Calculated properties

## rhombohedral Pu₂Br₄F (R3̄m)
r2SCAN+rVV10 results
volume: 28.1 Å³/atom

## orthorhombic WVBC (Pmn2₁), 1/1 superlattice
DFT-PBEsol results
volume: 10.2 Å³/atom

## trigonal AuIrCa₆ (P3̄1c)
DFT (r2SCAN) results
volume: 35.3 Å³/atom

## trigonal NiMnCsCl₆ (P312)
MACE-MPA-0 (machine-learned potential) results
volume: 31.0 Å³/atom

## hexagonal InNi₂CoSb (P6̄m2), uniaxial [11̄00] strain of +0.75%
DFT (r2SCAN) results
volume: 15.3 Å³/atom

## cubic Ni₂Si (dinickel silicide) (Fm3̄m)
DFT-PBEsol results
volume: 12.1 Å³/atom
experiment: Ni2Si (P63/mmc): volume = 10.22 Å³/atom (diffraction)

## CsTaO3 (Cmmm)
DFT (r2SCAN) results
volume: 14.9 Å³/atom

## tetragonal MoSc₂Ge₂ (P4/mbm)
DFT (r2SCAN) results
volume: 18.0 Å³/atom

## tetragonal Al₂Ni₉Hf (P4/mmm)
DFT (r2SCAN) results
volume: 11.5 Å³/atom

## trigonal MnCuTeS (P3m1)
DFT (r2SCAN) results
volume: 23.1 Å³/atom

## rhombohedral RhNiTe₆ (R3̄)
DFT (r2SCAN) results
volume: 24.6 Å³/atom

## orthorhombic SnTa₃ (Cmmm)
SOGGA results
volume: 18.1 Å³/atom
experiment: SnTa3 (Pm-3n): volume = 18.36 Å³/atom (diffraction)